* CuCrO₂ in R3̄m: LAK spin magnetic moment of Cr 2.50 Bohr magnetons [experimental value: ordered moment 2.8 μB (single crystal, for Cr, 5 K, neutron diffraction)]
* AgCuHgSnSe₄ (101) surface in I4̄, a half-occupied layer of Cu termination above Se: r²SCAN+rVV10 mean surface energy γ 0.43 J/m2, mean direction-averaged surface stress (tensile positive) 0.0 N/m